Calculated properties

## MgInF3 in C2/m
r2SCAN+rVV10 results
highest lattice vibrational frequency: 599 cm⁻¹
highest LO phonon frequency at Γ: 599 cm⁻¹
average phonon frequency ⟨ω⟩: 249 cm⁻¹
Debye temp. (from avg. phonon frequency): 477 K
widest phononic band gap: 10 cm⁻¹
zero-point energy: 46.3 meV atom⁻¹

## tetragonal titanium hydride (112) deposited on cubic LaPt2(110)
r2SCAN+rVV10 results
W_sep: 2.33 J m⁻²
shortest nearest-neighbor distance across the interface: 1.84 Å
contact potential: -0.12 eV

## Mg4PtSi2 in R-3m
r2SCAN meta-GGA results
λ at the reflectance dip: 630 nm
minimum reflectance of the dip: 36 %

## IrSF in P3m1, electrons
r2SCAN+SOC results
remark: The undoped crystal's own electrons and holes change the coefficient by 10 μV/K or more up to 10¹⁸ per cm³ at 900 K, and the second set's often at heavier doping and lower temperature too. Those values hang on the gap, and on giving electrons and holes the same relaxation time. r2SCAN usually makes a gap too narrow. HSE06 gives these bands a gap of 1.90 eV
Seebeck coefficient α for a doping density of 1e+18/cm³ at 300 K: -717 uV/K
Seebeck coefficient α for a doping density of 1e+19/cm³ at 300 K: -519 uV/K
Seebeck coefficient α for a doping density of 1e+20/cm³ at 300 K: -322 uV/K
Seebeck coefficient α for a doping density of 1e+21/cm³ at 300 K: -135 uV/K

## La4MgZn in P4/mmm
r2SCAN meta-GGA results
ω_p: 3.19 eV
square root of the mean-square Fermi velocity: 4.42 ×10⁵ m/s
resistivity–mean free path product (ρλ): 22.9 ×10⁻¹⁶ Ω m²
minimum plasma frequency: 2.74 eV
maximum plasma frequency: 3.40 eV
ρ_0λ along the best axis: 19.9 ×10⁻¹⁶ Ω m²

## Ag2NaTa3O9 in No. 164
r2SCAN meta-GGA results
lowest optical phonon frequency at Γ (imaginary shown as negative): -54.17 cm⁻¹
ε_∞ (isotropic average): 5.387
orientationally averaged refractive index in the long-wavelength limit: 2.321
birefringence n_∥ − n_⊥ relative to the optic axis: -0.009

## RhCu in No. 166
r2SCAN+SOC results
Cu orbital moment for magnetization along the c axis: 0.003 μ_B
orbital moment of Cu for a-axis magnetisation: 0.001 μ_B

## CrGeO4 in No. 65
r2SCAN+U results
net magnetic moment μ: 0.3 μB/atom

## Zr2Co in I4/mcm
r2SCAN meta-GGA results
volume: 19 Å³ per atom
experiment: volume = 18.62 Å³/atom (diffraction)

## WSi (201) in No. 198
r2SCAN meta-GGA results
electron work function: 4.6 eV

## NaCuSnS3 in No. 11
r2SCAN meta-GGA results
Cu quadrupolar coupling constant C_Q (absolute value): 11.6 MHz
position of the highest-frequency peak in the copper NQR spectrum: 5.79 MHz
Sn-site V_zz: 4.57 ×10²¹ V/m²
Sn-site field-gradient asymmetry parameter: 0.92

## La3Pd2Al4 in No. 12
r2SCAN meta-GGA results
remark: metallic, and in good metals electrons carry most of the heat
Pugh ratio (K/G): 1.95
longitudinal elastic wave velocity (v_l): 4.53 km s⁻¹
transverse elastic wave velocity v_t: 2.50 km s⁻¹
average acoustic velocity: 2.79 km s⁻¹
T_Debye: 290 K
minimum lattice thermal conductivity κ_min: 0.65 W/(m K)

## FeH2C8O8F12 in No. 2
r2SCAN+U+rVV10 results
number of electrons in occupied 3d states per Fe atom: 6.1
occupied Fe 3d band center relative to the valence band maximum: -3.27 eV
number of electrons in occupied 1s states per H atom: 0.4
occupied H 1s band center relative to the valence band maximum: -9.76 eV
number of electrons in occupied 2p states per C atom: 1.5
occupied C 2p band center relative to the valence band maximum: -8.44 eV

## ReW on amorphous Al2O3
r2SCAN with HSE06 band edges results
remark: a learned potential made the glass; doubtful
hole injection barrier: 4.34 eV

## La(111) on YF3(111) (β-YF3 structure)
r2SCAN+rVV10 with HSE06 band edges results
electron injection barrier: 2.54 eV

## BaO-terminated barium stannate (001) covered by palladium(001)
r2SCAN+rVV10 results
interfacial distance: 2.40 Å

## YB12 in Fm-3m
r2SCAN meta-GGA results
dω_max/dP: 5.8 cm-1/GPa
−d ln ω_max/d ln V: 1.21
minimum mode Grüneisen parameter γ_min (ω ≥ 50 cm-1): -0.62
bulk modulus B: 223 GPa

## Sr5Al2Sb6 in Pnma, Ge on Sb's site, site 8d at 0.17 0.56 0.17, in the growth that favours it most
r2SCAN+rVV10 with HSE06 band edges results
remark: further charges may be stable
formation energy (charge +1, Fermi level at VBM): 1.25 eV
formation energy (charge 0, Fermi level at VBM): 0.99 eV
formation energy (charge -1, Fermi level at VBM): 1.22 eV

## Y6Pd5Ga in No. 65
r2SCAN meta-GGA results
enthalpy of formation: -0.8 eV atom⁻¹

## AgAlTeSe in No. 24, strontium atom occupying a silver lattice site, growth conditions most conducive to defect formation
r2SCAN+rVV10 with HSE06 band edges results
defect formation energy E^f for a mid-gap Fermi level: 1.52 eV

## YScIn in No. 107
r2SCAN meta-GGA results
colour parameter L*: 75
CIELAB red-green coordinate a*: 3
b*: -1
CIELAB chroma C*: 4

## GeSi11 in Fmm2, In substituting for Si (site 6 of 8), 1 in 33
r2SCAN meta-GGA results
unit-cell parameter a: 3.885 Å
unit-cell edge length b: 9.433 Å
unit cell dimension c: 28.56 Å
avg. dopant–NN distance (4 neighbors): 2.559 Å
lattice volume change on a per-atom basis: 1.495 %

## Nb2VCo9 in No. 123
r2SCAN meta-GGA results
bare conduction-electron plasma energy E_p: 3.78 eV
lowest bare plasma energy over all polarisations: 3.10 eV
lowest bulk plasmon energy: 15.89 eV
opaque-surface solar absorptance α_sol: 36 %
luminous transmittance of a 10 nm thick film: 8 %
bandwidth of hyperbolic dispersion: 0.00 eV

## WFe4Zn in No. 216
r2SCAN meta-GGA results
calculated fundamental gap including spin–orbit effects: 0.00 eV

## RbTlOsCl6 in No. 5
r2SCAN+rVV10 results
mean Bader charge on rubidium atoms: 0.88 e
mean Bader charge on thallium atoms: 0.76 e
mean Bader charge on osmium atoms: 1.53 e
mean Bader charge on chlorine atoms: -0.53 e

## Ca2SiSe4 in No. 62, interstitial hydrogen atom
r2SCAN+rVV10 with HSE06 band edges results
ZPL position for electron capture by a center of charge 0: 2.07 eV
relaxation energy E_rel (electron capture, initial charge 0): 0.61 eV
average vibrational quantum for electron capture by a centre of charge 0: 38 meV
classical barrier for electron capture by multiphonon emission at a center of charge 0: 0.87 eV
emission maximum assuming radiative electron capture by a center of charge 0: 1.46 eV
PL FWHM (300 K, electron capture, initial charge 0): 0.45 eV

## Cs2Au2PaTe4 in C2/m
r2SCAN+rVV10 results
volume: 37 Å³ per atom

## Ba6Bi3IBr2 in No. 12
DFT (PBEsol) results
lowest optical phonon frequency at Γ (imaginary shown as negative): 38.40 cm⁻¹

## LaGaSe2 in No. 8
r2SCAN+rVV10 results
E_hull: 31 meV atom⁻¹
E_coh: 4.78 eV atom⁻¹
ρ: 6.16 g/cm³

## YHfNb2Ge2 in P4mm
DFT (PBEsol) results
lowest optical phonon frequency at Γ (imaginary shown as negative): 104.8 cm⁻¹
phonon-limited basal-plane resistivity at 300 K: 33.04 μΩ-cm
phonon resistivity ρ_ph parallel to c at T = 300 K: 40.70 μΩ-cm
λ: 0.383
conduction-electron mean free path at 300 K: 4.601 nm

## Ba2CuGaS4 in No. 11
r2SCAN meta-GGA results
r.m.s. amplitude of vibration of barium parallel to the a axis at 298 K: 0.102 Å
b-axis RMS displacement of Ba at 298 K: 0.145 Å
rms thermal displacement of Ba atoms parallel to c at 298 K: 0.088 Å
r.m.s. amplitude of vibration of copper parallel to the a axis at 298 K: 0.119 Å
b-axis RMS displacement of Cu at 298 K: 0.149 Å
rms thermal displacement of Cu atoms parallel to c at 298 K: 0.118 Å

## CaZrO3 (calcium zirconate) in No. 127
r2SCAN meta-GGA results
remark: has imaginary modes; without LO-TO splitting
highest-frequency Γ mode without LO–TO splitting: 763 cm⁻¹